First-principles data

crystal & space group & system & theory & remark & result & experiment \\
\hline
CaCr4S8 & R-3m & spins alternating (10-10) planes & HSEsol & - & highest spin magnetic moment among all atomic sites 2.871 Bohr magnetons & - \\
CaMg7B2 & P3m1 & wavelength: 633, thickness: 10 & DFT (PBEsol) & - & minimum ħω_p over polarizations 3.54 eV; ω$_p$,mid/ω$_p$,max (principal values) 1; reflectance at 633 nm 89 %; plasmonic quality factor −ε$_1$/ε$_2$ at 633 nm 2.95; CIELAB lightness 95; a* 1 & - \\
hexagonal As$_2$AuK$_5$ & P6$_3$/mmc, hexagonal & - & r2SCAN meta-GGA & - & density 3.29 g/cm³; energy relative to competing phases -21 meV/atom; energy of cohesion 2.24 eV atom⁻¹ & - \\
monoclinic HgMoO$_4$ & C2/c, monoclinic & - & an optimally tuned hybrid (PBE-based) & - & tuned fraction of short-range exact exchange 20.6 %; WF spread Ω for the orbital used to tune the hybrid 1.03 Å² & - \\
monoclinic O$_4$PSb & Cm, monoclinic & - & a learned potential, on a structure that the potential relaxed and DFT didn't & - & V$_{MLIP}$ (MLIP-relaxed geometry, not DFT-relaxed) 13.56 Å³ per atom; MLIP formation energy (MLIP-relaxed structure, no DFT relaxation) -2.121 eV atom⁻¹; MLIP energy above competing phases (MLIP-relaxed structure, no DFT relaxation) 13 meV/atom & - \\
tetragonal GaO$_4$P & I$\bar{4}$, tetragonal & - & DFT (PBEsol) & - & lowest zone-center optical phonon frequency (negative if imaginary) 127.4 cm-1; one-third of the trace of the high-frequency dielectric tensor 2.461; n$_{avg}$ (long-wavelength limit, mean over directions) 1.569; optical anisotropy Δn (n$_e$ − n$_o$) 0.013 & GaO4P (P3121): electronic permittivity 2.57 (optical); GaO4P (cristobalite type): refractive index 1.56 (at 589 nm) \\
triclinic AsCl$_5$Mn$_4$ & P$\bar{1}$, triclinic & - & r2SCAN+U+rVV10 & - & largest atomic magnetic moment 4.43 Bohr magnetons; spontaneous magnetization 0.00 T; ferromagnetic stabilization energy relative to the lowest competing magnetic order -76.3 meV per magnetic atom & - \\
NaMn4O8 & P42/m & - & r2SCAN+U & the magnetic order is undecided & magnetic moment 0.0 μB per atom & - \\